We ran PET-MAD-S 1.6 (machine-learned potential) on AgCuBi (I4/mmm) and found that its formation energy from the elements is 0.13 eV per atom.
When Fe2MnGa (Immm) is calculated with r2SCAN meta-GGA, the spectral width of the indefinite-permittivity range is 0.00 eV and the mean ε2 over 800–2500 nm (interband only, no Drude term) is 30.
We ran Eliashberg theory (on r²SCAN's linear response, with PBEsol's spin-orbit correction) on hexagonal palladium monotelluride and found that its intrinsic coherence length ξ0 (r²SCAN, SOC-corrected where applicable) is 102 nm, its λ⟨ω²⟩ (r2SCAN, with any SOC correction) is 96 meV² and its logarithmic average phonon frequency ω_log in r2SCAN, including any spin-orbit correction is 9.3 meV.
We ran r²SCAN + spin-orbit coupling on Sc2CoNi3 (R-3m) and found that its cobalt orbital moment m_orb for S ∥ c is 0.082 μ_B, its nickel orbital moment m_orb for S ∥ c is 0.014 μ_B, its m_orb(Sc) for M ∥ a is -0.004 μ_B, its m_orb(Co) for M ∥ a is 0.075 μ_B and its m_orb(Ni) for M ∥ a is 0.017 μ_B.
When NaLi2AcP2 (P-3m1) is calculated with PET-OMat-S (machine-learned potential), the bulk modulus K is 48 GPa.
When NiBrCl (Pmn21) is calculated with HSE06 hybrid DFT, the maximum magnitude of the atomic-sphere moment μ(Ni) is 1.66 μ_B, the maximum magnitude of the atomic-sphere moment μ(Br) is 0.15 μ_B and the maximum magnitude of the atomic-sphere moment μ(Cl) is 0.13 μ_B.
When HgCd3S4 (Pmn21) is calculated with r²SCAN+rVV10, the average volume of mercury atoms by Bader partitioning is 25.1 Å3, the average volume of cadmium atoms by Bader partitioning is 20.5 Å3 and the average volume of sulfur atoms by Bader partitioning is 28.7 Å3.
We ran r²SCAN shifted to the HSE06 gap on LiYHf2N4 (Cmcm) and found that its long-wavelength index of refraction is 2.81, its optical dielectric constant is 7.90, its index of refraction at 589 nm is 3.16, its Δn (long-wavelength limit) is 0.246, its double refraction for 589 nm light is 0.567 and its direct-transition absorption onset at α = 1 × 10⁴ cm⁻¹ is 1.90 eV.
We ran r2SCAN meta-GGA on Ba2In2O5 (Ima2) (+2% biaxial strain in the (001) plane, other dimensions held) (remark: doubtful) and found that its mean electronic dielectric constant ε∞ is 4.202 and its zero-frequency electronic refractive index (directional average) is 2.050.
We ran PET-OMAD-S (machine-learned potential) on ordered Hg0.25Zn0.75Se (P-43m) (at the lattice parameters of HgZn3S4) and found that its softest optical mode frequency at q = 0 (negative if unstable) is -26.08 1/cm.
Experiment gives SbSBr (Pnma) a band gap of 2.2 eV. When antimony sulfobromide (Pnma) (using the r2SCAN-rVV10 relaxed structure) is calculated with G0W0@r²SCAN, the computed smallest valence-to-conduction band separation at the same k-point is 2.82 eV.
When K2Na2Ag2SbBi (Pm) is calculated with SevenNet-l3i5 (machine-learned potential), the formation energy from the elements is -0.34 eV per atom.
When KFeTi2O6 (C2/c) is calculated with r²SCAN+U shifted to the HSE06 gap, the principal refractive index at 589 nm (axis inclined 21° to c) is 1.91, the nb(589 nm) is 1.97 and the refractive index for 589 nm light polarised at an angle of 44° to the a-axis is 2.00.
When C5H7ClN2NiO4 (Pna21) is calculated with r²SCAN+rVV10, the effective mass of holes in the a direction is 6.7 m₀, the mh* along b is 8.6 m₀ and the hole effective mass along c is 23 m₀.
When Pr12Ni6Bi (Im-3) is calculated with r²SCAN+rVV10, the equilibrium crystal shape (ECS) elongation is 1, the flatness of the minimum-surface-energy crystal shape is 1, the Wulff-averaged surface energy is 1.06 J m⁻², the E_f of a 5 nm nanoparticle is -0.062 eV per atom, the Wulff crystal sphericity is 0.97 and the relative area of the {100} form in the equilibrium morphology is 11.7 %.
We ran DFT (PBEsol) on KYNb2O6 (I-42m) and found that its formation energy from the elements is -2.74 eV per atom.
When Mg5Ga2Sn (I4/mcm) is calculated with r2SCAN meta-GGA, the computed energy band gap is 0.00 eV.
We ran r2SCAN meta-GGA on MnFe6Ge6 (P6/mmm) (-2% uniaxial strain along [11-20]) and found that its near-Fermi-level density of states (DOS, window half-width ≈ 0.4 eV) is 0.445 states/eV per atom, its near-EF spin polarization is -22.81 %, its largest atomic spin magnetic moment is 3.930 μ_B, its energy difference ΔE with respect to the unstrained lattice is 4.200 meV per atom and its axial stress under uniaxial loading (tensile positive) is -4.889 GPa.
We ran r2SCAN meta-GGA on ZrS (P4/nmm) and found that its abs(CQ) for S is 3.01 MHz and its max. NQR freq. (S) is 1.50 MHz.
We ran r²SCAN+rVV10 on Al3Sc(111) in contact with Ta-terminated ε-Fe2N-structured Ta2N(10−11) (remark: this method failed its lab check) and found that its ideal work of separation is 3.81 J m⁻², its W_adh (upper limit 2 × metal surface energy) is 3.00 J m⁻² and its contact angle is 0 deg.
When Sb3GaSe2S2Te2 (Cm) is calculated with DFT-LDA (remark: doubtful: it includes the strain energy of another functional's geometry), the formation energy from the elements is -0.26 eV per atom.
We ran r²SCAN+rVV10+SOC on C7H7IN2Te (P-1) (pressurized to 2 GPa) and found that its computed energy band gap is 2.61 eV.
We ran r2SCAN meta-GGA on AgCuGa2Se4 (I-4) (T/K = 300) and found that its phonon frequency at 50% of cumulative κ_lat (grain size 100 nm) is 39 1/cm and its phonon frequency at 90% of cumulative κ_lat (grain size 100 nm) is 103 1/cm.
When Sr vacancy in SrCa2BiN (P4/mmm) (in the growth that favours it most) is calculated with r²SCAN+rVV10 with HSE06 band edges (remark: further charges may be stable), the ΔHf (EF = E_VBM + Eg/2) is 2.18 eV.
We ran r²SCAN+D3(BJ) on 1T-vanadium disulfide (P-3m1) (under +3.38% shear between [11-20] and [0001]) and found that its softest optical mode frequency at q = 0 (negative if unstable) is 136.8 1/cm.
We ran r²SCAN+rVV10 on tetragonal PdHg(111) on an orthorhombic YF3(010) substrate (remark: this method failed a lab check: work of separation) and found that its ideal work of separation is 0.46 J m⁻².
We ran r2SCAN meta-GGA on Lu2MoO6 (C2/c) and found that its principal component of the electric field gradient at the molybdenum site is 9.21 ×10²¹ V/m², its EFG asymmetry (Mo) is 0.93, its abs(CQ) for Mo is 4.90 MHz and its max. NQR freq. (Mo) is 1.31 MHz.
When Ag2ZnSnTe2S2 (Fmm2) is calculated with HSE06 + spin-orbit coupling, the relaxation-time-normalized electrical conductivity of the undoped crystal parallel to the c axis at 300 K is 0.0099 ×10¹⁸ per Ω m s, the relaxation-time-normalized electrical conductivity of the undoped crystal parallel to the c axis at 600 K is 0.28 ×10¹⁸ per Ω m s and the relaxation-time-normalized electrical conductivity of the undoped crystal parallel to the c axis at 900 K is 0.96 ×10¹⁸ per Ω m s.
When Sr3Ni4In4 (I-43m) is calculated with DFT-LDA, the net magnetization is 0.00 μB per atom.
We ran r²SCAN+rVV10 shifted to the HSE06 gap on ordered LiBaSb0.5P0.5 (P-6m2) and found that its computed absorption onset relative to the band gap is 0.26 eV, its direct-transition absorption onset at α = 10 × 10⁴ cm⁻¹ is 2.09 eV, its direct absorption coefficient at 589 nm is 11 per μm and its ideal PCE at 0.5 μm absorber thickness (direct transitions only) is 24.2 %.
When CsNpAu2Sb2 (P-3m1) is calculated with r²SCAN+rVV10, the atomic volume is 30.6 Å³ per atom.
We ran HSE06+D3 on CIN (R3m) and found that its atomic volume is 28.2 Å³ per atom.